Simulation summary

* Ba2HfSe2S2 (space group I4/mmm, #139), nitrogen substituting for sulfur (N_S): r2SCAN+rVV10 with HSE06 band edges (remark: further charges may be stable) zero phonon line (electron capture at charge 0) 0.80 eV, relaxation energy (electron capture at charge 0) 0.60 eV, mean phonon energy (electron capture at charge 0) 18 meV, lower bound on the Huang Rhys factor (electron capture at charge 0) 33.5, classical barrier to nonradiative capture (electron capture at charge 0) 0.02 eV
* Sc4Rh2PtZn (space group R-3m, #166): r2SCAN meta-GGA resistivity times mean free path along worst axis 13.7 ×10⁻¹⁶ Ω m²
* TmAuGe (space group P63mc, #186): r2SCAN + SOC (remark: The undoped crystal's own electrons and holes change the coefficient by 10 μV/K or more up to 10²⁰ per cm³ at 300 K, up to 10²⁰ at 600 K and up to 10²⁰ at 900 K, and the second set's often at heavier doping and lower temperature too. Those values, of which some even have their sign reversed, hang on the overlap, and on giving electrons and holes the same relaxation time. r2SCAN can close a real gap) undoped conductivity over relaxation time (300 K) 27 ×10¹⁸ per Ω m s, undoped conductivity over relaxation time (600 K) 31 ×10¹⁸ per Ω m s, undoped conductivity over relaxation time (900 K) 37 ×10¹⁸ per Ω m s
* SrMg3SiN4 (space group I41/a, #88): r2SCAN+rVV10 volume 12.4 Å³ per atom; vs experiment: volume 12.40 Å³/atom (293 K, diffraction)
* NH4GaF4 (space group I4/mcm, #140), negative charge carriers (e⁻): HSE06 + SOC highest power factor over relaxation time (300 K) 3.0 ×10¹⁰ W/(m K² s), highest power factor over relaxation time (600 K) 8.4 ×10¹⁰ W/(m K² s), highest power factor over relaxation time (900 K) 15 ×10¹⁰ W/(m K² s)
* Hf2IrAu (space group P4/mmm): r2SCAN meta-GGA interband ε2 (3 eV) 6.4, interband ε2 (5 eV) 12
* LiNbO3-type ZnTiO3: r2SCAN meta-GGA shear modulus 79 GPa, Young's modulus 208 GPa
* moganite (SiO2) (space group C2/c): r2SCAN, quasi-harmonic to first order mean linear thermal expansion at 300 K by r2SCAN 11.57 10⁻⁶/K, mean linear thermal expansion from 300 to 1000 K by r2SCAN 13.3 10⁻⁶/K, mean Grüneisen parameter at 300 K by r2SCAN 0.44, thermal pressure coefficient at 300 K by r2SCAN 0.85 MPa/K; vs experiment: SiO2 (amorphous): linear thermal expansion coefficient 0.5 10⁻⁶/K (298 K); SiO2 (α, hexagonal, P3121): Grüneisen parameter 0.7 (high-temperature value, thermal expansion)
* Hf3NbAl2C2 (space group P3m1, #156): r2SCAN meta-GGA colour CIELAB (L*) 73, colour CIELAB (a*) 2, colour CIELAB (b*) 1, colour CIELAB (C*) 2
* Ba2TeSe3 (space group Immm): r2SCAN+rVV10 field gradient Vzz (Ba) -1.84 ×10²¹ V/m², field gradient's asymmetry (Ba) 0.70, quadrupole coupling size (Ba) 10.5 MHz, highest NQR line (Ba) 5.67 MHz, field gradient Vzz (Te) -83.9 ×10²¹ V/m², field gradient's asymmetry (Te) 0.50
* NaMnICl2 (space group P21/m, #11): r2SCAN+U+rVV10 electron effective mass 20.00 electron masses
* TlTaSe3 (space group Pnma, #62): r2SCAN+rVV10 lattice thermal conductivity in its best direction at 300 K by the Boltzmann equation in r2SCAN 1.74 W/(m K)
* ZrTi2Rh (space group Immm): r2SCAN meta-GGA quadrupole coupling size (Ti) 13.0 MHz, highest NQR line (Ti) 2.56 MHz, field gradient Vzz (Rh) 5.56 ×10²¹ V/m², field gradient's asymmetry (Rh) 0.99
* Mn5OF11 (space group P1, #1): r2SCAN+U formation energy -2.71 eV per atom
* AgHgTeI (space group R3m): r2SCAN+rVV10 energy above hull 40 meV/atom, cohesive energy 2.16 eV/atom, density 6.69 g/cm³, formation energy with spin-orbit coupling -0.194 eV/atom
* Ruddlesden-Popper Sr2HfO4 (space group I4/mmm, #139): r2SCAN meta-GGA strongest infrared line 615 cm-1, strongest infrared line's intensity 1766 km/mol, total infrared intensity 6558 km/mol, highest polar longitudinal frequency 735 cm-1